First-principles data

Crystal  Symmetry  Functional  Remark  Formation energy per atom [eV/atom]  experiment
LaLiB2O5  C222_1  DFT (r2SCAN)  -  -2.96  -
potassium barium indium sulfide (KBa2InS4)  Ama2  r2SCAN+rVV10  -  -1.76  -
BeInF3  Pbcm  r2SCAN+rVV10  -  -2.81  -
Rb3KF4  Pm-3m  rSCAN  -  -2.85  -
scandium gold germanide (ScAuGe)  P6_3mc  SCAN  doubtful: it includes the strain energy of another functional's geometry  -0.98  -
La3CuBr3  Pm-3m  r2SCAN+rVV10  -  -1.35  -
AlGaP2  P-4m2  DFT-PBEsol  -  -0.49  -
BiSI  Pnma  HSE06+D3  -  -0.48  formation enthalpy -121.2 kJ/mol (powder, 298 K, EMF with an ionic-liquid electrolyte)
rubidium calcium rhodium phosphide (RbCaRh4P4)  P4/mmm  DFT (r2SCAN)  -  -0.92  -
LiH2AsO4  Fdd2  r2SCAN+rVV10  -  -1.46  -
AuPd2In intermetallic  P-3m1  PET-MAD-S 1.6 (machine-learned potential)  -  -0.26  -
magnesium tantalum hydride (Mg2Ta7H11)  C2/m  DFT (r2SCAN)  -  -0.13  -
WAl3B8  P6/mmm  DFT (r2SCAN)  -  -0.06  -
scandium titanium niobium oxide (ScTiNbO6)  P4_2  DFT (r2SCAN)  -  -3.32  -
WMgSrBaO6  F-43m  DFT (r2SCAN)  -  -3.00  -
nickel phosphide (Ni3P)  R3  DFT (r2SCAN)  -  -0.33  Ni3P (I-4): formation enthalpy -50.2 kcal/mol (298 K)
magnesium zinc telluride (MgZnTe2)  P-4m2  DFT (LDA)  -  -0.59  -
lithium zinc hydride (LiZnH2)  P4/mmm  LAK  -  0.00  -
niobium vanadium oxide (NbV3O10)  Pm  DFT (r2SCAN)  -  -2.53  -
titanium silver carbide (Ti2AgC)  P6_3/mmc  DFT (r2SCAN)  -  -0.52  -
scandium molybdenum sulfide (ScMo6S8)  R-3  r2SCAN+rVV10  -  -1.00  -
TiVH4  R-3m  DFT (r2SCAN)  -  -0.39  -
SbCl5·H2O  P1  r2SCAN+D4  -  -0.85  -
vanadium tin boride (V5SnB2)  I4/mcm  DFT-PBE  -  -0.38  -
lithium copper phosphide (Li2CuP2)  P4/mbm  DFT (r2SCAN)  -  -0.52  -
D022 Al3Ta  I4/mmm  DFT-PBEsol  -  -0.32  formation enthalpy -26.1 kcal/mol (298 K)
MgAgAu intermetallic  P6_3/mmc  DFT (r2SCAN)  -  -0.37  -
TiKOSe  Pmm2  DFT-PBE  -  -1.56  -
AlPS4  P-42c  r2SCAN+rVV10  -  -0.65  -
Tl11Sm11In2Se24  P-3m1  r2SCAN+rVV10  -  -1.50  -
Ca2Cu6P5  I4/mmm  DFT (r2SCAN)  -  -0.55  -
rock-salt GeSe  Fm-3m  r2SCAN+rVV10  -  -0.17  GeSe (Pnma): formation enthalpy -50.3 kJ/mol (298.15 K, fluorine combustion calorimetry)